Computed values

Task: estimate the r2SCAN meta-GGA result for La$_2$NiRh$_3$Si$_4$ (space group P$\bar{4}$m2, #115).
Answer: energy above the hull (EAH) 90 meV atom⁻¹, cohesive energy (E$_{coh}$) 5.71 eV atom⁻¹, DOS at E$_F$ 0.67 per eV per atom, Sommerfeld constant without mass enhancement 15.7 mJ/(mol K²) and density ρ 7.26 g/cc

Task: estimate the r2SCAN meta-GGA result for Sc$_4$Ru$_5$Sn (space group P4/mmm, #123).
Answer: energy above the hull (EAH) 45 meV atom⁻¹, cohesive energy (E$_{coh}$) 5.60 eV atom⁻¹, DOS at E$_F$ 0.53 per eV per atom, Sommerfeld constant without mass enhancement 12.5 mJ/(mol K²), density ρ 8.18 g/cc and formation enthalpy with spin-orbit coupling -0.509 eV atom⁻¹

Task: estimate the PBEsol+DMFT result for Rh7In (space group Fm-3m).
Answer: Sommerfeld coefficient γ 25.432 mJ/(mol K²)

Task: estimate the r2SCAN meta-GGA result for PaRuAsH (space group P4/nmm, #129).
Answer: energy above the hull (EAH) 0.0 meV atom⁻¹, cohesive energy (E$_{coh}$) 5.21 eV atom⁻¹, DOS at E$_F$ 0.63 per eV per atom, Sommerfeld constant without mass enhancement 5.92 mJ/(mol K²), density ρ 11.64 g/cc and formation enthalpy with spin-orbit coupling -0.758 eV atom⁻¹

Task: estimate the r2SCAN meta-GGA result for Cu2MgF6 (space group Pnnm).
Answer: isochoric heat capacity C$_V$ at T = 50 K 30.6 J/(mol K), isochoric heat capacity C$_V$ at T = 100 K 86.4 J/(mol K), isochoric heat capacity C$_V$ at T = 200 K 157.5 J/(mol K), isochoric heat capacity C$_V$ at T = 298 K 188.1 J/(mol K), isochoric heat capacity C$_V$ at T = 600 K 214.2 J/(mol K) and isochoric heat capacity C$_V$ at T = 1000 K 220.5 J/(mol K)

Task: estimate the r2SCAN meta-GGA result for Fe$_3$Ti$_2$Si (space group P$\bar{3}$m1, #164) (remark: doubtful: differences from other cells or methods may come from unequal k-meshes, smearings or other settings).
Answer: entropy S at T = 298.15 K 120.30 J/(mol K)

Q: What does r2SCAN meta-GGA give for Y$_2$FeB$_{10}$ (space group Pbam, #55)?
A: The energy above the hull (EAH) is 18 meV atom⁻¹, the cohesive energy (E$_{coh}$) is 6.29 eV atom⁻¹, the DOS at E$_F$ is 0.13 per eV per atom, the Sommerfeld constant without mass enhancement is 4.0 mJ/(mol K²) and the density ρ is 4.45 g/cc.

Q: What does r2SCAN meta-GGA give for Hf$_2$Ti$_3$Sn (space group Fmmm, #69)?
A: The energy above the hull (EAH) is 62 meV atom⁻¹, the cohesive energy (E$_{coh}$) is 5.17 eV atom⁻¹, the DOS at E$_F$ is 0.61 per eV per atom, the Sommerfeld constant without mass enhancement is 8.64 mJ/(mol K²), the density ρ is 8.72 g/cc and the formation enthalpy with spin-orbit coupling is -0.168 eV atom⁻¹.

Q: What does r2SCAN meta-GGA give for EuMgAg$_5$ (space group I$\bar{4}$m2, #119)?
A: The energy above the hull (EAH) is 0.0 meV atom⁻¹, the cohesive energy (E$_{coh}$) is 2.82 eV atom⁻¹, the DOS at E$_F$ is 0.47 per eV per atom, the Sommerfeld constant without mass enhancement is 7.77 mJ/(mol K²) and the density ρ is 8.39 g/cc.

In the lab, RhGe (Pnma) shows a Sommerfeld coefficient of 3.54 mJ/(mol K²) (below 6 K, from the heat capacity, on a polycrystal).
Q: What does r²SCAN with the coupling to phonons give for RhGe (space group Pnma) (spin-orbit: if heavy)?
A: The r2SCAN electronic specific heat coefficient γ, including any spin-orbit correction is 3.46 mJ/(mol K²).

Task: estimate the r²SCAN, quasi-harmonic to first order, at constant pressure, with the electrons' part, if any result for Sc$_2$MoSi$_2$ (space group P4/mbm, #127).
Answer: C$_p$(300 K) from r2SCAN 113.0 J/(mol K)

Q: What does r²SCAN+rVV10 give for ZnAl$_4$S$_7$ (space group Pmn2$_1$, #31)?
A: The vibrational entropy S$_{vib}$ at T = 50 K is 30 J/(mol K), the vibrational entropy S$_{vib}$ at T = 100 K is 94 J/(mol K), the vibrational entropy S$_{vib}$ at T = 200 K is 211 J/(mol K), the vibrational entropy S$_{vib}$ at T = 298 K is 305 J/(mol K), the vibrational entropy S$_{vib}$ at T = 600 K is 496 J/(mol K) and the vibrational entropy S$_{vib}$ at T = 1000 K is 644 J/(mol K).

Q: What does r²SCAN+rVV10 give for K2NaInAs2 (space group Ibam)?
A: The isochoric heat capacity C$_V$ at T = 50 K is 63.0 J/(mol K), the isochoric heat capacity C$_V$ at T = 100 K is 113.4 J/(mol K), the isochoric heat capacity C$_V$ at T = 200 K is 138.6 J/(mol K), the isochoric heat capacity C$_V$ at T = 298 K is 144.6 J/(mol K), the isochoric heat capacity C$_V$ at T = 600 K is 148.2 J/(mol K) and the isochoric heat capacity C$_V$ at T = 1000 K is 149.4 J/(mol K).

Q: What does PBEsol+DMFT give for Ni2Te (space group Cmcm)?
A: The Sommerfeld coefficient γ is 10.422 mJ/(mol K²).

Q: What does r²SCAN+U give for La2TiVO6 (space group P21/c)?
A: The vibrational entropy S$_{vib}$ at T = 50 K is 14 J/(mol K), the vibrational entropy S$_{vib}$ at T = 100 K is 53 J/(mol K), the vibrational entropy S$_{vib}$ at T = 200 K is 139 J/(mol K), the vibrational entropy S$_{vib}$ at T = 298 K is 212 J/(mol K), the vibrational entropy S$_{vib}$ at T = 600 K is 366 J/(mol K) and the vibrational entropy S$_{vib}$ at T = 1000 K is 489 J/(mol K).

Q: What does r2SCAN meta-GGA give for NaC4N3 (space group P-1)?
A: The isochoric heat capacity C$_V$ at T = 50 K is 35.2 J/(mol K), the isochoric heat capacity C$_V$ at T = 100 K is 71.2 J/(mol K), the isochoric heat capacity C$_V$ at T = 200 K is 108.0 J/(mol K), the isochoric heat capacity C$_V$ at T = 298 K is 129.6 J/(mol K), the isochoric heat capacity C$_V$ at T = 600 K is 160.0 J/(mol K) and the isochoric heat capacity C$_V$ at T = 1000 K is 178.4 J/(mol K).

Task: estimate the PBEsol+DMFT result for Cr$_2$FeAl (space group Pmmm, #47) ((001) plane strained biaxially by +2.4%).
Answer: Sommerfeld coefficient γ 21.184 mJ/(mol K²)

Q: What does r2SCAN meta-GGA give for ordered Ti$_2$Se$_{2.5}$S$_{0.5}$ (space group C2/m, #12)?
A: The energy above the hull (EAH) is 95 meV atom⁻¹, the cohesive energy (E$_{coh}$) is 4.75 eV atom⁻¹, the DOS at E$_F$ is 0.40 per eV per atom, the Sommerfeld constant without mass enhancement is 4.75 mJ/(mol K²) and the density ρ is 5.21 g/cc.

Task: estimate the PBEsol+DMFT result for NbW$_3$(110) surface (space group Fm$\bar{3}$m, #225) (slab thickness = 4.5 Å).
Answer: Sommerfeld coefficient γ 8.356 mJ/(mol K²)

When Tl2Ba2CuO6 (I4/mmm) is measured, the density is 8.06 g/cm³.
Task: estimate the r2SCAN meta-GGA result for orthorhombic Tl$_2$Ba$_2$CuO$_6$ (space group Cmce, #64).
Answer: energy above the hull (EAH) 0.0 meV atom⁻¹, cohesive energy (E$_{coh}$) 4.25 eV atom⁻¹, DOS at E$_F$ 0.08 per eV per atom, Sommerfeld constant without mass enhancement 2.1 mJ/(mol K²), density ρ 7.92 g/cc and formation enthalpy with spin-orbit coupling -1.586 eV atom⁻¹

Q: What does r²SCAN+rVV10 give for amorphous Ge10Si5S85 (remark: a learned potential made the glass)?
A: The phonon entropy at 300 K is 3.73 k_B per atom and the zero point energy E$_{ZP}$ is 45.2 meV atom⁻¹.

Task: estimate the r²SCAN+rVV10 result for melt-quenched amorphous Sb$_{11}$Ge$_{10}$Se$_{67}$Te$_{12}$ (remark: a learned potential made the glass).
Answer: phonon entropy at 300 K 5.30 k_B per atom and zero point energy E$_{ZP}$ 23.9 meV atom⁻¹

Q: What does r²SCAN+rVV10 give for Ca$_3$Cu$_2$O$_4$Br$_2$ (space group I4/mmm, #139)?
A: The vibrational entropy S$_{vib}$ at T = 50 K is 22 J/(mol K), the vibrational entropy S$_{vib}$ at T = 100 K is 82 J/(mol K), the vibrational entropy S$_{vib}$ at T = 200 K is 200 J/(mol K), the vibrational entropy S$_{vib}$ at T = 298 K is 288 J/(mol K), the vibrational entropy S$_{vib}$ at T = 600 K is 465 J/(mol K) and the vibrational entropy S$_{vib}$ at T = 1000 K is 602 J/(mol K).

Task: estimate the r2SCAN meta-GGA result for LaAlSi$_2$ (space group P$\bar{3}$m1, #164).
Answer: vibrational entropy S$_{vib}$ at T = 50 K 8.4 J/(mol K), vibrational entropy S$_{vib}$ at T = 100 K 31.6 J/(mol K), vibrational entropy S$_{vib}$ at T = 200 K 77.2 J/(mol K), vibrational entropy S$_{vib}$ at T = 298 K 110.8 J/(mol K), vibrational entropy S$_{vib}$ at T = 600 K 176.4 J/(mol K) and vibrational entropy S$_{vib}$ at T = 1000 K 226.8 J/(mol K)